First-principles data

## rhombohedral BeTiO3 (beryllium titanate) (R-3c)
DFT-r2SCAN results
volumetric mass density: 3.86 g/cc
E_compound − E_competing phases: 142 meV/atom
atomization energy per atom: 6.45 eV atom⁻¹

## orthorhombic Cs3LiSn4 (Cmc21)
DFT-r2SCAN results
ΔH_f: -0.40 eV atom⁻¹

## rhombohedral ZnMnSn2O6 (R3)
r2SCAN+U results
maximum local magnetic moment: 4.20 Bohr magnetons
magnetization: 0.00 T
energetic preference for ferromagnetism over the lowest-lying alternative ordering: -1 meV per magnetic atom

## rock-salt strontium telluride (Fm-3m)
DFT-r2SCAN results
theoretical minimum direct band gap: 2.893 eV
experimental value: smallest direct gap = 3.6 eV (optical spectroscopy)

## Hf3TiN4 (Pm-3m)
PET-OMAD-S (machine-learned potential) results
mean atomic volume: 10.9 A^3/atom

## rhombohedral NiMnS2 (R-3m)
DFT-HSE06 results
theoretical lowest direct bandgap: 2.30 eV

## cubic LiIn (Pm-3m), cell parameters taken from LiAg
DFT-r2SCAN results
electrical resistivity at 300 K: 5.1 micro-ohm cm

## orthorhombic LuYSc2O6 (Pmc21), temperature: 300
DFT-r2SCAN results
relative weight of four-phonon processes in the scattering of heat-conducting phonons at 300 K (r2SCAN Boltzmann transport): 17 %
phonon mean free path at 50% cumulative lattice thermal conductivity at 300 K (BTE, r2SCAN): 10.0 nm

## CdZnSe2 (P-4m2), -3% uniaxial strain along [001]
DFT-PBEsol results
bulk modulus K: 60 GPa

## orthorhombic NaAlSn2 (C2221)
DFT-PBE results
volumetric mass density: 4.22 g/cc
E_compound − E_competing phases: 4 meV/atom
atomization energy per atom: 2.82 eV atom⁻¹

## monoclinic Tl7Mn2F11 (C2/m)
r2SCAN+U results
volumetric mass density: 7.87 g/cc
E_compound − E_competing phases: 15 meV/atom

## rhombohedral NaGeBr3 (R3c)
r2SCAN+rVV10 results
d_h: 50.5 pC/N
minimum principal piezoelectric strain coefficient for a field along the polar axis: 6.5 pC/N
maximum shear piezoelectric coefficient: 48.3 pC/N
maximum thickness-shear electromechanical coupling coefficient k²: 18.7 %

## trigonal HfMoCN (P3m1)
DFT-PBEsol results
bulk modulus K: 298 GPa

## cubic KBaCoH6 (F-43m)
DFT-r2SCAN results
maximum thickness-extensional electromechanical coupling k_t²: 0.2 %
d_33,max: 2.6 pC/N
piezoelectric coefficient e_33 along the direction of its maximum: 0.09 C/m²
maximum piezoelectric voltage constant g_33: 39.0 mV m/N
d_h: 0.0 pC/N
maximum shear piezoelectric coefficient: 4.5 pC/N

## cubic La2CoAlO6 (Fm-3m)
r2SCAN+U results
mean atomic volume: 10.9 A^3/atom

## SnSSe (P3m1), sheet, 3 layers
DFT (LDA) results
cleaving energy: 0.21 J m-2